## Fe2BC3 [Fmm2]
DFT (PBEsol) results
volume: 7.5 A^3/atom

## Ni1 Pd4 [Immm], fixed Rh4Ni cell
DFT (PBEsol) results
lowest q = 0 optical phonon frequency ν_opt (minus sign if imaginary): 79.62 cm^-1

## Ba1 Mg1 O2 [P3121]
r²SCAN + SOC results
hole-band spin splitting: 14 meV
linear-in-k valence-band spin-splitting parameter: 0.07 eV Å
CB spin splitting: 0.00 meV

## TaAu2Al [P63/mmc]
WC+SOC results
DOS near EF (about ±0.2 eV): 0.540 states/eV per atom

## C10H8CdN6S2 [Cmce]
HSE06 hybrid DFT results
theoretical band gap: 3.15 eV

## C3H4LiN7O [P-1], T = 300 K
r²SCAN+rVV10 results
third- to second-order force ratio F3/F2 in percent at classical thermal displacements: 11

## rhombohedral S, at p = 1 GPa
SevenNet-l3i5+D3(BJ) (machine-learned potential) results
remark: doubtful: it relaxed to a cell whose proportions differ from the given one's by over 8%
lowest q = 0 optical phonon frequency ν_opt (minus sign if imaginary): 66.49 cm^-1

## Al8 Rh2 Sr1 [Pbam]
r2SCAN meta-GGA results
partial DOS of Sr 4d states at EF per eV and Sr atom: 0.15
partial DOS of Rh 4d states at EF per eV and Rh atom: 0.13
partial DOS of Al 3p states at EF per eV and Al atom: 0.12

## F1 O4 P1 Sn2 [P-421m]
r²SCAN+rVV10 results
volume: 16.6 A^3/atom

## In3 Pd2 Pt1 [P-3m1]
r²SCAN+rVV10 results
DOS near EF (about ±0.2 eV): 0.309 states/eV per atom

## Cu2 La1 Zn2 [I4/mmm], ε_biax = +1% in the (110) plane
DFT (PBEsol) results
DOS near EF (about ±0.2 eV): 0.644 states/eV per atom
strain-induced change in total energy: 0.540 meV atom⁻¹
mean biaxial stress (tension positive): 0.521 GPa

## Ag1 Ru1 Zn2 [P4/mmm]
r2SCAN meta-GGA results
optical dielectric constant (real part, 633 nm): 2.3
imaginary relative permittivity (2nk) at 633 nm: 15

## antiperovskite Sr3PbO [Pm-3m], holes
HSE06 + SOC results
thermopower at 900 K for a doping level of 1e+18 cm⁻³: 46 μV/K
thermopower at 900 K for a doping level of 1e+19 cm⁻³: 71 μV/K
thermopower at 900 K for a doping level of 1e+20 cm⁻³: 99 μV/K

## Br2 Cl2 Cs2 Sr1 [I4/mmm]
r²SCAN+rVV10 results
occupation n_5p per Cs atom: 6.0
occupied Cs 5p band center relative to the valence band maximum: -6.39 eV
occupation n_4p per Br atom: 5.8
occupied Br 4p band center relative to the valence band maximum: -0.29 eV
occupation n_3p per Cl atom: 5.8
occupied Cl 3p band center relative to the valence band maximum: -1.58 eV

## film of InP(110) on Sr3SiO(001), fit 2
r²SCAN+rVV10 results
ideal work of separation: 1.33 J/m²
smallest cross-interface atomic separation: 2.54 Å

## Se5 Y2 Zr1 [Cmcm]
r²SCAN + SOC results
hole-band spin splitting: 0.00 meV
linear-in-k valence-band spin-splitting parameter: 0.00 eV Å
CB spin splitting: 0.00 meV
conduction-band spin-splitting coefficient α: 0.00 eV Å

## Cl1 Dy1 H2 O2 [P21/m], hole-type charge carriers
HSE06 hybrid DFT results
thermopower at 300 K for a doping level of 1e+18 cm⁻³: 593 μV/K
thermopower at 300 K for a doping level of 1e+19 cm⁻³: 396 μV/K
thermopower at 300 K for a doping level of 1e+20 cm⁻³: 209 μV/K
thermopower at 300 K for a doping level of 1e+21 cm⁻³: 78 μV/K

## Fe1 Si2 [P4/mmm]
r2SCAN meta-GGA results
occupation n_3d per Fe atom: 7.2
iron 3d band centre (filled states only, Fermi level at zero): -2.69 eV
occupation n_3p per Si atom: 2.8
silicon 3p band centre (filled states only, Fermi level at zero): -5.39 eV

## Bi1 Rh1 Ti1 [F-43m], hole-type charge carriers
r²SCAN + SOC results
remark: The undoped crystal's own electrons and holes change the coefficient by 10 μV/K or more up to 10¹⁹ per cm³ at 900 K, and the second set's often at heavier doping and lower temperature too. Those values hang on the gap, and on giving electrons and holes the same relaxation time
thermopower at 600 K for a doping level of 1e+18 cm⁻³: 680 μV/K
thermopower at 600 K for a doping level of 1e+19 cm⁻³: 491 μV/K
thermopower at 600 K for a doping level of 1e+20 cm⁻³: 298 μV/K
thermopower at 600 K for a doping level of 1e+21 cm⁻³: 137 μV/K

## Ir3 La4 Zn1 [Pmm2]
v2-sregTM results
theoretical band gap: 0.00 eV

## Ge1 S3 Sn1 [Pnma]
HSE06 hybrid DFT results
theoretical band gap: 1.41 eV
expt.: Ge1 S3 Sn1 (P21/c): band gap 2.23 eV

## CsCl-type TlBr [Pm-3m]
revTPSS results
zone-center TO phonon frequency: 45.1 cm^-1
expt.: zone-centre TO phonon 43 cm⁻¹ (infrared reflectivity oscillator fit)

## Nb1 Se4 Ti1 [P2/m], ε_biax = +1% in the (001) plane
r²SCAN+D3(BJ) results
lowest q = 0 optical phonon frequency ν_opt (minus sign if imaginary): 101.6 cm^-1

## Al2 N1 P1 [Pmc21]
HISS results
me*: 0.27 mₑ